Simulation summary

compound & space group & case & measured & theory & remark & result \\
\hline
monoclinic osmium diselenide & C2/m & - & - & r2SCAN+rVV10 & - & average Bader volume of Os 15.5 Å3; average Bader volume of Se 23.8 Å3 \\
monoclinic C4H3BrN2 & P2_1/c & under 3 GPa pressure & C4H3BrN2 (P21/c) at ambient pressure: volume = 12.61 Å³/atom (193 K, diffraction) & PET-MAD-S 1.6+D3(BJ) (machine-learned potential) & - & mean atomic volume 10.3 A^3/atom \\
tetragonal ordered In0.25Ga0.5Al0.25Sb & I-4 & - & - & DFT (PBEsol) & - & lowest zone-center optical phonon frequency (negative if imaginary) 47.94 1/cm; Tr(κ_L)/3 at room temperature 14.34 W/(m K); κ_lat ⊥ c at room temperature 14.78 W/(m K); lattice thermal conductivity κ_L along c at room temperature 13.45 W/(m K); average lattice thermal conductivity of the isotopically pure crystal at room temperature 14.45 W/(m K) \\
hexagonal Pd-In compound Pd3In & P6_3/mmc & (0001) surface plane, 11.3 Å thick film & - & DFT (r2SCAN) & - & surface energy γ 1.30 J/m^2 \\
rhombohedral LuHCl & R-3m & sheet, 1-layer-thick film & - & vdW-DF-cx & - & cleavage energy 0.34 J/m^2 \\
tetragonal Co-Cu compound CoCu8 & I4/mmm & - & - & PET-OMat-S (machine-learned potential) & - & ΔE_f 0.07 eV atom⁻¹ \\
Ag2Al2SeS3 & C2 & - & - & DD-RSH-CAM with spin-orbit coupling & - & calculated VBM–CBM gap 3.55 eV \\
orthorhombic ordered In2Se0.5S2.5 & Pmmn & - & - & HSE06 with spin-orbit coupling where it matters, at 300 K & - & HSE06 hole DOS mass 1.69 m0 \\
In2Sn2S5 & C2/m & - & - & r2SCAN+rVV10 & - & average Bader volume of In 20.1 Å3; average Bader volume of Sn 24.6 Å3; average Bader volume of S 31.8 Å3 \\
tetragonal Nb-W-Mn compound Nb5WMn4 & P4/mmm & - & - & DFT (r2SCAN) & metallic, and in good metals electrons carry most of the heat & Pugh's ratio B/G 2.60; longitudinal sound velocity 5.99 km/s; S-wave velocity V_S 3.02 km/s; mean sound velocity v_m 3.39 km/s; θ_Debye 411 K; minimum phonon thermal conductivity 1.1 W/(m K) \\
tetragonal calcium aluminum germanide Ca2AlGe2 & P4/mbm & - & - & DFT (r2SCAN) & - & 3p orbital population per Al atom (occupied states) 2.5; band center ε_3p − E_F of occupied Al states -2.83 eV; 4s orbital population per Ge atom (occupied states) 1.5; band center ε_4s − E_F of occupied Ge states -8.51 eV; 4p orbital population per Ge atom (occupied states) 3.4; band center ε_4p − E_F of occupied Ge states -2.53 eV \\
tetragonal ordered LaRh2In0.5Ga1.5 & P-4m2 & - & - & DFT (r2SCAN) & - & ε″ (interband, 3 eV) 12; ε″ (interband, 5 eV) 5.8 \\